Computed values

With r2SCAN+rVV10, we obtain for Ca3Ga2Cl8 (C2/m) a main component Vzz of the EFG tensor at Ga of -0.58 ×10²¹ V/m², a quadrupole asymmetry parameter for gallium of 0.03, an absolute value of eQV_zz/h at the gallium nucleus of 2.40 MHz and a highest zero-field quadrupole resonance frequency of the Ga nuclei of 1.20 MHz. With DFT-r2SCAN, we obtain for LaPdPt3B (P6/mmm) a main component Vzz of the EFG tensor at Pd of -7.70 ×10²¹ V/m², a quadrupole asymmetry parameter for palladium of 0.00, an absolute value of eQV_zz/h at the palladium nucleus of 123 MHz, a highest zero-field quadrupole resonance frequency of the Pd nuclei of 36.8 MHz and a quadrupole asymmetry parameter for boron of 0.00. With DFT-r2SCAN, we obtain for SrRh3Ge2 (P6/mmm) a main component Vzz of the EFG tensor at Ge of -8.33 ×10²¹ V/m², a quadrupole asymmetry parameter for germanium of 0.00, an absolute value of eQV_zz/h at the germanium nucleus of 39.5 MHz and a highest zero-field quadrupole resonance frequency of the Ge nuclei of 6.58 MHz. Calculations on Cs3NaHg2H8 (P-3m1) with DFT-r2SCAN yield a main component Vzz of the EFG tensor at Na of -0.044 ×10²¹ V/m², a quadrupole asymmetry parameter for sodium of 0.00, an absolute value of eQV_zz/h at the sodium nucleus of 0.110 MHz and a highest zero-field quadrupole resonance frequency of the Na nuclei of 0.055 MHz. Calculations on Mg3MnS4 (P-43m) with DFT-r2SCAN yield a main component Vzz of the EFG tensor at Mg of 0.038 ×10²¹ V/m², a quadrupole asymmetry parameter for magnesium of 0.00, an absolute value of eQV_zz/h at the magnesium nucleus of 0.182 MHz, a highest zero-field quadrupole resonance frequency of the Mg nuclei of 0.055 MHz, a main component Vzz of the EFG tensor at Mn of 0.011 ×10²¹ V/m² and a quadrupole asymmetry parameter for manganese of 0.00. With r2SCAN+U+rVV10, we obtain for CsTlWCl6 (P312) a main component Vzz of the EFG tensor at W of 30.3 ×10²¹ V/m², a quadrupole asymmetry parameter for tungsten of 0.00, a main component Vzz of the EFG tensor at Cl of 12.2 ×10²¹ V/m², a quadrupole asymmetry parameter for chlorine of 0.31, an absolute value of eQV_zz/h at the chlorine nucleus of 24.1 MHz and a highest zero-field quadrupole resonance frequency of the Cl nuclei of 12.2 MHz. With DFT-r2SCAN, we obtain for Ca3Ir(CN)3 (P63/m) a main component Vzz of the EFG tensor at Ca of 2.19 ×10²¹ V/m², a quadrupole asymmetry parameter for calcium of 0.50, an absolute value of eQV_zz/h at the calcium nucleus of 2.16 MHz and a highest zero-field quadrupole resonance frequency of the Ca nuclei of 0.450 MHz. With DFT-r2SCAN, we obtain for Ni12ZnAs3 (P4/mmm) a main component Vzz of the EFG tensor at Zn of 0.60 ×10²¹ V/m², a quadrupole asymmetry parameter for zinc of 0.00, an absolute value of eQV_zz/h at the zinc nucleus of 1.76 MHz and a highest zero-field quadrupole resonance frequency of the Zn nuclei of 0.527 MHz. With r2SCAN+rVV10, we obtain for Rb2GeTeSeS (C2/m) a main component Vzz of the EFG tensor at Ge of -8.00 ×10²¹ V/m², a quadrupole asymmetry parameter for germanium of 0.76, an absolute value of eQV_zz/h at the germanium nucleus of 37.9 MHz, a highest zero-field quadrupole resonance frequency of the Ge nuclei of 6.02 MHz, a main component Vzz of the EFG tensor at Te of 68.1 ×10²¹ V/m² and a quadrupole asymmetry parameter for tellurium of 0.01. With DFT-r2SCAN, we obtain for Y8GaP3Se4 (R-3m) a main component Vzz of the EFG tensor at Ga of -0.51 ×10²¹ V/m², a quadrupole asymmetry parameter for gallium of 0.00, an absolute value of eQV_zz/h at the gallium nucleus of 2.09 MHz, a highest zero-field quadrupole resonance frequency of the Ga nuclei of 1.04 MHz, a main component Vzz of the EFG tensor at P of -0.61 ×10²¹ V/m² and a quadrupole asymmetry parameter for phosphorus of 0.80. Calculations on Na7O2At3 (I4/mmm) with DFT-r2SCAN yield a main component Vzz of the EFG tensor at O of -0.33 ×10²¹ V/m², a quadrupole asymmetry parameter for oxygen of 0.00, an absolute value of eQV_zz/h at the oxygen nucleus of 0.207 MHz and a highest zero-field quadrupole resonance frequency of the O nuclei of 0.062 MHz. With DFT-r2SCAN, we obtain for Li8RhO6 (R-3) a main component Vzz of the EFG tensor at Rh of -18.7 ×10²¹ V/m², a quadrupole asymmetry parameter for rhodium of 0.02, a main component Vzz of the EFG tensor at O of 9.75 ×10²¹ V/m², a quadrupole asymmetry parameter for oxygen of 0.13, an absolute value of eQV_zz/h at the oxygen nucleus of 6.04 MHz and a highest zero-field quadrupole resonance frequency of the O nuclei of 1.81 MHz. Calculations on Mg3PdAu4 (P4/mmm) with DFT-r2SCAN yield a main component Vzz of the EFG tensor at Pd of -2.79 ×10²¹ V/m², a quadrupole asymmetry parameter for palladium of 0.00, an absolute value of eQV_zz/h at the palladium nucleus of 44.6 MHz and a highest zero-field quadrupole resonance frequency of the Pd nuclei of 13.4 MHz. With DFT-r2SCAN, we obtain for Mg3Cu (Pnma) a main component Vzz of the EFG tensor at Cu of 1.16 ×10²¹ V/m², a quadrupole asymmetry parameter for copper of 0.60, an absolute value of eQV_zz/h at the copper nucleus of 6.18 MHz and a highest zero-field quadrupole resonance frequency of the Cu nuclei of 3.27 MHz. With DFT-r2SCAN, we obtain for Ni2Cu (Immm) a main component Vzz of the EFG tensor at Ni of -0.96 ×10²¹ V/m², a quadrupole asymmetry parameter for nickel of 0.94, an absolute value of eQV_zz/h at the nickel nucleus of 3.76 MHz, a highest zero-field quadrupole resonance frequency of the Ni nuclei of 2.14 MHz, a main component Vzz of the EFG tensor at Cu of 0.10 ×10²¹ V/m² and a quadrupole asymmetry parameter for copper of 0.88. With r2SCAN+rVV10, we obtain for Tl4TeSe4 (C2/m) a main component Vzz of the EFG tensor at Te of 5.19 ×10²¹ V/m² and a quadrupole asymmetry parameter for tellurium of 0.09. With DFT-r2SCAN, we obtain for Y5Au2Sn (I4/mcm) a main component Vzz of the EFG tensor at Sn of -5.47 ×10²¹ V/m² and a quadrupole asymmetry parameter for tin of 0.00. With r2SCAN+rVV10, we obtain for Na2AcScTe4 (P2/m) a main component Vzz of the EFG tensor at Sc of -0.64 ×10²¹ V/m², a quadrupole asymmetry parameter for scandium of 0.89, an absolute value of eQV_zz/h at the scandium nucleus of 3.43 MHz, a highest zero-field quadrupole resonance frequency of the Sc nuclei of 0.673 MHz, a main component Vzz of the EFG tensor at Ac of -6.85 ×10²¹ V/m² and a quadrupole asymmetry parameter for actinium of 0.64. In experiments on SbF3 (Ama2), the field gradient asymmetry is 0.052 (for Sb, at 298 K, by nuclear quadrupole resonance) and the quadrupole coupling is 527.1 MHz (for Sb, for ¹²¹Sb, at 298 K, by nuclear quadrupole resonance). With r2SCAN+rVV10, we obtain for antimony trifluoride (P4/nmm) a main component Vzz of the EFG tensor at Sb of -39.4 ×10²¹ V/m², a quadrupole asymmetry parameter for antimony of 0.00, an absolute value of eQV_zz/h at the antimony nucleus of 517 MHz and a highest zero-field quadrupole resonance frequency of the Sb nuclei of 155 MHz. Calculations on MnTe2 (R-3m) with r2SCAN+rVV10 yield a main component Vzz of the EFG tensor at Mn of -0.27 ×10²¹ V/m², a quadrupole asymmetry parameter for manganese of 0.01, an absolute value of eQV_zz/h at the manganese nucleus of 2.18 MHz, a highest zero-field quadrupole resonance frequency of the Mn nuclei of 0.655 MHz, a main component Vzz of the EFG tensor at Te of -2.83 ×10²¹ V/m² and a quadrupole asymmetry parameter for tellurium of 0.00.